Computed values

Q: What does r²SCAN give for orthorhombic RbEr₂Cu₃S₅ (001) (Cmcm) (outermost layer RbCuS, subsurface S, from the bulk band edges) (remark: 4f levels left out)?
A: The surface ionization energy is 3.84 eV.

Q: What does r²SCAN give for N substituting for Si at the NiSi(001)/Si(001) interface (incorporated dose: 1.12x10^14 at/cm2) (remark: another sort of site lies lower; a nearly equal site gives another shift; the contact is strongly strained; an idealized interface; this method failed its lab check)?
A: The energy relative to the main interface site (as an interstitial, in the interior of Si) is 2.19 eV, the energy relative to the main interface site (in place of Si, in the interior of Si) is 2.33 eV, the energy relative to the main interface site (in place of Si, in the seventh atomic layer of Si) is 2.31 eV, the energy relative to the main interface site (in place of Si, in the third atomic layer of Si) is 1.39 eV, the energy relative to the main interface site (in place of Si, in the second atomic layer of Si) is 0.39 eV and the energy relative to the main interface site (in place of Si, in the first atomic layer of Si) is 0.00 eV.

Q: What does r²SCAN give for Ni3AgN (Pm-3m)?
A: The shear modulus is 75.4 GPa, the Young's modulus is 202 GPa, the Poisson ratio is 0.34, the density is 9.07 g/cm³, the hydrostatic bulk modulus is 207 GPa and the universal anisotropy index is 0.12.

Q: What does PBEsol give for hexagonal LaMn₃Ge₂ (P6₃/mmc)?
A: The elastic constant C13 is 64.65 GPa, the elastic constant C33 is 179.3 GPa, the elastic constant C44 is 68.93 GPa, the largest spin moment on one atom is 1.998 μB, the Poisson's ratio (Hill average) is 0.318 and the longitudinal speed of sound in a polycrystal is 4.973 km/s.

Task: estimate the r2SCAN+rVV10 result for monoclinic AgBSe₂ (P2₁).
Answer: shear modulus 14.6 GPa, Young's modulus 37.0 GPa, Poisson ratio 0.27, density 5.37 g/cm³, hydrostatic bulk modulus 19.6 GPa and universal anisotropy index 3.3

Task: estimate the r²SCAN result for cubic Sr₆CeO₈ (Fm-3m).
Answer: nearest neighbours (Ce–O) 2.26 Å and nearest neighbours (Sr–O) 2.57 Å

Q: What does r2SCAN with HSE06 band edges give for the point defect Al_Zn in tetragonal BeZnGe₂As₄ (I-4)?
A: The transition level above valence band (+1/0) is 1.28 eV and the transition level below conduction band (+1/0) is 0.02 eV.

Q: What does r²SCAN give for Nb2Ni3Cu (P63/mmc)?
A: The colour CIELAB (L*) is 84, the colour CIELAB (a*) is 0.00, the colour CIELAB (b*) is 6 and the colour CIELAB (C*) is 6.

Q: What does r2SCAN with HSE06 band edges give for the point defect V_Sr in orthorhombic ordered Sr₀.₅Ca₀.₅CO₃ (Pmc2₁) (growth conditions giving the lowest defect formation energy) (remark: further charges may be stable)?
A: The formation energy with Fermi level at valence band top (charge +2) is 4.52 eV, the formation energy with Fermi level at valence band top (charge 0) is 4.01 eV, the formation energy with Fermi level at valence band top (charge -1) is 4.17 eV and the formation energy with Fermi level at valence band top (charge -2) is 6.63 eV.

Task: estimate the r²SCAN result for Sr3Al2O6 (I4/mmm) (at 600 K).
Answer: cubic forces at classical thermal displacements percent of harmonic 19, four phonon percent of heat carrying phonons scattering 8 and tunnelling percent of conductivity 15

In the lab, MoTe2 (P21/m) shows a = 6.339, b = 3.466, c = 13.844 Å (1T' monoclinic, X-ray diffraction, on the paper's own axes) and a density of 7.67 g/cm³ (β, monoclinic).
Task: estimate the r2SCAN+D3(BJ) result for MoTe2 (P21/m).
Answer: lattice constant a 6.321 Å, lattice constant b 3.495 Å, lattice constant c 13.99 Å, density 7.555 g/cm³, mean distance to the nearest neighbour 2.733 Å and β of the conventional cell 92.89 °

Experimentally, TaIr3 (Pm-3m) has a volume of 14.70 Å³/atom (diffraction).
Q: What does PET-OMat-S (machine-learned potential) give for hexagonal TaIr₃ (P6₃/mmc)?
A: The volume is 15.1 Å³/atom.

Q: What does r²SCAN give for orthorhombic ordered Mg₀.₂₅Zn₀.₇₅O (Pmn2₁)?
A: The thermal expansion at 300 K (a) is 5.7 ppm/K, the thermal expansion at 300 K (b) is 5.0 ppm/K and the thermal expansion at 300 K (c) is 2.4 ppm/K.

Task: estimate the r2SCAN+U result for tetragonal Ba₂YMoO₆ (I4/mmm).
Answer: electrons per atom (filled shells, Ba 5p) 5.9, band centre from the valence band top (filled shells, Ba 5p) -12.49 eV, electrons per atom (filled shells, Y 4d) 1.3, band centre from the valence band top (filled shells, Y 4d) -3.96 eV, electrons per atom (filled shells, Mo 4d) 3.4 and band centre from the valence band top (filled shells, Mo 4d) -4.95 eV

Q: What does r²SCAN give for rhombohedral LaRhIr₂Ga₄ (R-3m)?
A: The nearest neighbours (Rh–Ga) is 2.54 Å, the nearest neighbours (Ir–Ga) is 2.57 Å and the nearest neighbours (La–Ga) is 3.11 Å.

Task: estimate the r²SCAN result for tetragonal Co₈Zn (I4/mmm).
Answer: reflectance (450 nm) 56 %, reflectance (550 nm) 63 %, reflectance (633 nm) 67 % and reflectance (650 nm) 68 %

Q: What does r²SCAN give for orthorhombic CsTaTeO₆ (013) (Imma) (remark: may be polar)?
A: The surface energy is 1.19 J/m2.

Q: What does BEEF-vdW give for the (100) surface of Ni2AuCu (I-4m2) (7.3 Å film)?
A: The magnetic moment is 0.23 μB/atom.

Task: estimate the r²SCAN result for L10 CoPt (100) (P4/mmm) (outermost layer a half layer of Co, subsurface Pt).
Answer: work function 4.67 eV

Q: What does r²SCAN give for Sc4Sb2TeSe (P2/m)?
A: The mean Bader charge (Sc) is 1.57 e, the mean Bader charge (Sb) is -1.68 e, the mean Bader charge (Te) is -1.42 e and the mean Bader charge (Se) is -1.51 e.

Task: estimate the HSE06 result for trigonal SrNi₂F₆ (10-11) (P-31m) (outermost layer F, subsurface F and Ni, from the bulk band edges).
Answer: surface electron affinity 1.92 eV

Task: estimate the r²SCAN result for hexagonal PbBi (P-6m2).
Answer: theoretical band gap 0.00 eV

Task: estimate the r2SCAN+rVV10 result for half-Heusler LiGaSn (111).
Answer: surface energy 0.95 J/m2

Task: estimate the r²SCAN result for NbRhSn (F-43m).
Answer: elastic constant (C11) 260 GPa, elastic constant (C12) 126 GPa and elastic constant (C44) 73.5 GPa

Q: What does r²SCAN give for orthorhombic ordered TaW₀.₇₅Mo₀.₂₅ (Pmmm)?
A: The interband ε2 (3 eV) is 18 and the interband ε2 (5 eV) is 21.

Q: What does r2SCAN+U give for Ca2CoNbO6 (P21/c)?
A: The rms displacement at 298 K (Nb, a) is 0.053 Å, the rms displacement at 298 K (Nb, b) is 0.053 Å, the rms displacement at 298 K (Nb, c) is 0.053 Å, the rms displacement at 298 K (O, a) is 0.073 Å, the rms displacement at 298 K (O, b) is 0.075 Å and the rms displacement at 298 K (O, c) is 0.074 Å.

Task: estimate the PET-OMat-S (machine-learned potential) result for Ti5TaAu2 (P-4m2).
Answer: volume 16.9 Å³/atom

Q: What does HSE06 give for Sr6Si2NF (Fm-3m)?
A: The theoretical band gap is 0.38 eV.

Task: estimate the r2SCAN+rVV10 result for Pm-3m FeNi3(111) on Fm-3m Cu(111).
Answer: work of separation 4.20 J/m², shortest distance across 2.50 Å and contact potential 0.149 eV

Q: What does r2SCAN+rVV10 give for orthorhombic Ba₂MgZrS₅ (Cmc2₁)?
A: The rms displacement along one axis at 0 K (Ba) is 0.040 Å, the rms displacement along one axis at 0 K (Mg) is 0.061 Å, the rms displacement along one axis at 0 K (Zr) is 0.042 Å and the rms displacement along one axis at 0 K (S) is 0.053 Å.

Task: estimate the r2SCAN + SOC result for CrNiRh (Imm2).
Answer: orbital moments (spins along c, Ni) 0.017 μB

Task: estimate the r²SCAN result for trigonal Mg₇In₄Sn (P-3m1).
Answer: colour CIELAB (L*) 92, colour CIELAB (a*) 2, colour CIELAB (b*) -2 and colour CIELAB (C*) 3